Q: What does PBE+D3 give for tetragonal GaIn<sub>2</sub>P<sub>2</sub>As in #119?
A: The volume per atom is 25 Å^3/atom.

Q: What does DFT (LDA) give for cubic NbC?
A: The volume per atom is 11 Å^3/atom.
When it is measured, the volume is 11.16 Å³/atom (diffraction).

Task: estimate the DFT-PBE result for rhombohedral GaBSb<sub>2</sub> in #160.
Answer: volume per atom 24 Å^3/atom

Q: What does DFT-PBEsol give for tetragonal Sr<sub>4</sub>H<sub>4</sub>BrCl<sub>3</sub> in #107?
A: The volume per atom is 19 Å^3/atom.

Q: What does EAM (force field) give for alpha-Zr in #194 (at p = 6 GPa)?
A: The volume per atom is 22 Å^3/atom.
In the lab, Zr (P63/mmc) at ambient pressure shows a volume of 23.28 Å³/atom (diffraction).

Q: What does r2SCAN+rVV10 give for trigonal LaLiPo<sub>2</sub> in #164?
A: The volume per atom is 34 Å^3/atom.

Task: estimate the PET-OMAD-S (machine-learned potential) result for B1 PbS ((001) biaxial strain, ε = -1.5%).
Answer: volume per atom 25 Å^3/atom
In experiments on unstrained PbS (Fm-3m), the volume is 25.86 Å³/atom (120 K, diffraction).

Task: estimate the r2SCAN+rVV10 result for tetragonal KTeSe in #92.
Answer: volume per atom 39 Å^3/atom

Task: estimate the DFT-r2SCAN result for Ti5As6 in P-31m.
Answer: volume per atom 19 Å^3/atom

Q: What does DFT-PBEsol give for PbSb2O6-type CaSb<sub>2</sub>O<sub>6</sub>?
A: The volume per atom is 13 Å^3/atom.
In experiments on it, the volume is 13.27 Å³/atom (294 K, diffraction).

Q: What does DFT-r2SCAN give for rhombohedral AgCN in #160?
A: The volume per atom is 18 Å^3/atom.

Task: estimate the DFT-r2SCAN result for orthorhombic SnAg<sub>2</sub>K<sub>2</sub>Te<sub>4</sub> in #72.
Answer: volume per atom 35 Å^3/atom

Q: What does r2SCAN+rVV10 give for orthorhombic AuAgCs<sub>3</sub>I<sub>5</sub> in #62?
A: The volume per atom is 44 Å^3/atom.

Task: estimate the r2SCAN+rVV10 result for tetragonal SnCuNaTe<sub>2</sub> in #129.
Answer: volume per atom 26 Å^3/atom

Q: What does DFT-PBE give for tetragonal Pt<sub>4</sub>Zr in #87?
A: The volume per atom is 17 Å^3/atom.

Task: estimate the DFT-PBE result for monoclinic CrAlF<sub>5</sub> in #15.
Answer: volume per atom 13 Å^3/atom